Computed values

Within r2SCAN+rVV10, In2SnTe (I-42d) is found to have a centre of gravity of the occupied Sn 5p states with respect to the top of the valence band of -2.09 eV, an electron occupation of the 5s subshell per tellurium atom of 1.7, a centre of gravity of the occupied Te 5s states with respect to the top of the valence band of -11.52 eV, an electron occupation of the 5p subshell per tellurium atom of 4.3 and a centre of gravity of the occupied Te 5p states with respect to the top of the valence band of -3.03 eV.

Within r²SCAN, Nb2Ni9Ga (P4/mmm, No. 123) is found to have a nearest-neighbour Nb–Ni distance of 2.52 Å, a nearest-neighbour Ni–Ga distance of 2.52 Å and a closest Ni–Ni contact distance of 2.52 Å.

Within an optimally tuned hybrid (PBE-based), cubic calcium hexafluorozirconate is found to have a tuned fraction of short-range exact exchange of 45.7 % and a spatial spread of the Wannier orbital on which the hybrid functional is tuned of 0.60 Å².

Within r²SCAN, ScRh3Ga2 (P-3m1, No. 164) is found to have a mean Bader charge on scandium atoms of 1.58 e, a mean Bader charge on rhodium atoms of -0.83 e and a mean Bader charge on gallium atoms of 0.46 e.

Within LDA, MgPb2S3 (Immm) is found to have a calculated band gap of 0.55 eV.

LiBiBr4 (C2/m, No. 12) was studied in r2SCAN+rVV10, where its electron effective mass parallel to the layers equals 0.37 m0, its density of states effective mass for electrons equals 0.58 m0, its electron effective density of states (Nc) at 300 K equals 1.1e+19 per cm³, its energy offset of the second conduction band from the first equals 0.88 eV, its hole effective mass m_h* equals 1.7 m0 and its in-plane m_h* equals 1.4 m0.

Within r²SCAN, ZrSi2O6 (C2/c, No. 15) is found to have an electric field gradient (EFG) V_zz at zirconium nuclei of -4.98 ×10²¹ V/m², an asymmetry parameter of the electric field gradient at Zr of 0.84, an abs(C_Q) for Zr of 21.2 MHz, a maximum zirconium nuclear quadrupole resonance (NQR) frequency of 5.75 MHz, an electric field gradient (EFG) V_zz at silicon nuclei of 2.13 ×10²¹ V/m² and an asymmetry parameter of the electric field gradient at Si of 0.38.

Electrons in Sr3(BO3)P (P63/mmc) was studied in HSE06 with spin–orbit coupling, where its thermopower at 900 K for a doping level of 1e+18 cm⁻³ equals -578 μV K⁻¹, its thermopower at 900 K for a doping level of 1e+19 cm⁻³ equals -385 μV K⁻¹, its thermopower at 900 K for a doping level of 1e+20 cm⁻³ equals -227 μV K⁻¹ and its thermopower at 900 K for a doping level of 1e+21 cm⁻³ equals -137 μV K⁻¹.

LaAsTe (Pnma, No. 62) was studied in QSGW with the vertex, where its fundamental gap from vertex-corrected quasiparticle self-consistent GW equals 0.54 eV and its vertex-corrected QSGW direct band gap equals 0.58 eV.

Within N12, FeAsTe (P21/c) (-1% uniaxial strain along [010]) is found to have a softest optical mode frequency at q = 0 (negative if unstable) of 100.2 1/cm.

Rb2CeInBr6 (P2_1/c, No. 14) was studied in r2SCAN+U, where its mean Rb Bader volume equals 30.6 Å^3, its mean Ce Bader volume equals 21.1 Å^3, its mean In Bader volume equals 31.9 Å^3 and its mean Br Bader volume equals 45.3 Å^3.

CsRb2ReO4 (I-4) (+2.4% biaxial strain in the (001) plane) was studied in GGA-PBEsol, where its softest optical mode frequency at q = 0 (negative if unstable) equals 56.04 1/cm, its ⟨ε_∞⟩ equals 3.301, its n_avg (long-wavelength limit, mean over directions) equals 1.817 and its n_e − n_o equals -0.049.

Within Boltzmann equation in r2SCAN, PdPo7O16 (C2) (temperature: 300) is found to have a directionally averaged lattice contribution to the thermal conductivity at 300 K (DFT, r2SCAN) of 1.49 W/m-K, a lowest directional κ_L at 300 K (r2SCAN, phonon BTE) of 1.39 W/m-K, a ratio of κ_L in the most conductive direction to that in the least conductive at 300 K (Boltzmann transport, r²SCAN) of 1.20, a mean phonon Γ/ω (r2SCAN, 300 K) of 3.5 % and an off-diagonal share of the lattice thermal conductivity at 300 K from r2SCAN Boltzmann transport of 40.65 %.

Within r²SCAN, La5Ru2Ir (I4/mcm) is found to have a mean La Bader volume of 24.4 Å^3, a mean Ru Bader volume of 25.3 Å^3 and a mean Ir Bader volume of 35.2 Å^3.

Tl2SiSe3 (P-1, No. 2) was studied in r2SCAN+rVV10, where its C45 equals 2.6 GPa, its C46 equals -0.8 GPa and its C56 equals -3.2 GPa.

2H-CuGaO2 (P63/mmc) (+1% uniaxial strain along [0001]) was studied in r2SCAN0, where its calculated smallest valence-to-conduction band gap at the same k-point equals 4.822 eV. Experimentally, unstrained CuGaO2 (Pna21) has a band gap of 1.47 eV (powder, diffuse reflectance absorption edge).